Simulation summary

[DFT (r2SCAN)] PdHf2 (space group #139): formation energy per atom = -0.52 eV per atom
[r2SCAN+U and HSE06] Ni2GaO2(BO3) (space group Pbam): ε∞ = 3.79, ionic dielectric constant = 5.45, refractive index n = 1.95, birefringence = 0.074, reflectance R (hν < Eg) = 0.103, electronic polarisability = 9.61 Å³ per formula unit
[DFT (r2SCAN)] AgMg2Sr8 (space group #12): shear modulus of elasticity = 7.2 GPa, Young's modulus = 18.7 GPa, Poisson's ratio (μ) = 0.30, mass density = 2.96 g/cc, hydrostatic bulk modulus = 15.8 GPa, universal anisotropic index = 0.74
[hybrid DFT (HSE06)] CoLaBa2O6 (space group #225), biaxially strained by +1% in the (001) plane: highest spin moment of any atom = 1.985 μB
[r2SCAN+rVV10] Lu2K3As3 (space group #11): average Bader volume of K = 25.4 Å^3, average Bader volume of Lu = 18.1 Å^3, average Bader volume of As = 52.5 Å^3
[DFT (PBEsol)] PbTaNbV2O11 (space group R3m): strong-absorption onset (α = 10 μm⁻¹) = 3.108 eV, spectral reflectance at 589 nm = 19.48 %, RI at 589 nm = 2.580, extinction coefficient k at 589 nm = 0.000, RI at 193 nm = 1.889, extinction coefficient k at 193 nm = 1.371
[BLYP] LiTiIrSn (space group F-43m): bulk modulus K = 130 GPa
[PET-OMat-S (machine-learned potential)] Ag3RuSc4 (space group #123): lowest optical-branch frequency at the BZ center (negative for an imaginary mode) = 57.79 cm⁻¹
[DFT (PBEsol)] AuCo4Tb (space group #216): formation energy per atom = -0.15 eV per atom
[DFT (r2SCAN)] AlCd2AgS4 (space group #121): static dielectric constant ε0 = 8.5
[optB88-vdW] RhTi (space group #123): V/N = 14.9 Å³/atom [lab value: volume = 14.60 Å³/atom (diffraction)]
[DFT (r2SCAN)] ordered Rb0.25K0.75H (space group #139): E(VB) − E(VB−1) = 0.06 eV